ErBi2O4I in #123 | HSE06 hybrid DFT (remark: 4f levels left out) | calculated direct band gap 2.83 eV
4H-SiC in P63mc, started as P63mc (form 1) | vdW-DF-cx | mean atomic volume 10.6 Å³ per atom; vs observed: SiC (27-layer polytype, R3m): volume = 10.34 Å³/atom (diffraction)
Ca3CCl in #156 | r2SCAN meta-GGA | ρ 2.19 g/cm^3 | total density of states (TDOS) at EF 0.444 per eV per atom
wurtzite GaP | rVV10 | mean atomic volume 21.1 Å³ per atom; vs observed: GaP (F-43m): volume = 20.24 Å³/atom (diffraction)
rock-salt PbSe(001) in #225, 15.3 Å slab | r2SCAN meta-GGA | surface electron affinity (EA) 3.62 eV; vs observed: PbSe (Fm-3m): surface electron affinity = 4.2 eV
Co2P in #62 | r2SCAN meta-GGA | ρ 7.75 g/cm^3 | energy relative to competing phases 50 meV/atom | energy of cohesion 4.69 eV atom⁻¹ | total density of states (TDOS) at EF 0.26 per eV per atom; vs observed: density = 7.55 g/cm³ (theoretical density)
rock-salt TaC | DFT (PBEsol) | electron mean free path at 300 K 4.750 nm
schiavinatoite (NbBO4) | r2SCAN meta-GGA | mean atomic volume 8.9 Å³ per atom; vs observed: volume = 8.81 Å³/atom (diffraction)